Calculated properties

CaYFe2Ni2Ge2Si2 (P-4m2), double counting: fixed, kelvin: 600; PBEsol+DMFT at 600 K with a fixed double counting, paramagnetic; charge gap of the paramagnetic DMFT solution 0.0 eV; correlation-induced mass enhancement calculated with DMFT 1.7; Sommerfeld constant per formula unit calculated within DMFT 34.4 mJ/(mol K²); maximum persistent local moment μ_loc (one Cartesian component, paramagnetic DMFT) 0.8 Bohr magnetons; largest equal-time local moment along one axis in DMFT 1.89 Bohr magnetons
Cs₁₈Cu₅O₆Te₆ (P1); r2SCAN meta-GGA; calculated density 4.12 g cm⁻³; signed distance to the hull of all other phases (positive above) 25 meV atom⁻¹; atomization energy per atom 2.94 eV atom⁻¹
Cr₂O₄Si (Fddd); HSE06 hybrid DFT; calculated minimum direct band gap 3.98 eV; calculated density 4.16 g cm⁻³; signed distance to the hull of all other phases (positive above) 49 meV atom⁻¹
LiBi(CO3)2 (P21/m); r2SCAN meta-GGA; formation energy -1.57 eV atom⁻¹
Mg₂Sr Laves phase; r2SCAN meta-GGA; formation energy -0.11 eV atom⁻¹ [measured: formation enthalpy = -21.4 kJ/mol]
ordered W₀.₂₅Mo₀.₇₅ (P4/mmm); GGA-PBEsol; ⟨v_F⟩ 4.876 10⁵ m/s; Hill-averaged shear modulus G_H 132.9 GPa; E_Hill 346.2 GPa; elastic stiffness c11 507.4 GPa; elastic stiffness c12 185.3 GPa; elastic stiffness c13 184.6 GPa
LuRhIn5 (P4/mmm); r2SCAN meta-GGA; total magnetic moment per atom 0.00 μB/atom
U3O8 (P-62m); r2SCAN+rVV10; bulk modulus K 187 GPa
CaPoF6 (P1); r2SCAN meta-GGA; total magnetic moment per atom 0.00 μB/atom
SrCdZnO3 (Cmcm); HSE06 hybrid DFT; calculated minimum direct band gap 2.78 eV
BaCa2Au4Bi (Pmmm); r2SCAN meta-GGA; calculated density 9.49 g cm⁻³; atomization energy per atom 3.56 eV atom⁻¹; density of states at the Fermi energy 0.447 per eV per atom
Cu₃S₈Ta₂Tl₃ (C2); r2SCAN meta-GGA; electron effective mass for density of states calculations 1.85 m_e; effective electron mass m_n* in the direction of lowest mass 0.966 m_e; electron effective mass in the heaviest direction 2.524 m_e; interband spacing to the next-higher band at the electron band edge 0.02 eV; hole DOS mass 3.566 m_e; m_h* along the lightest direction 0.958 m_e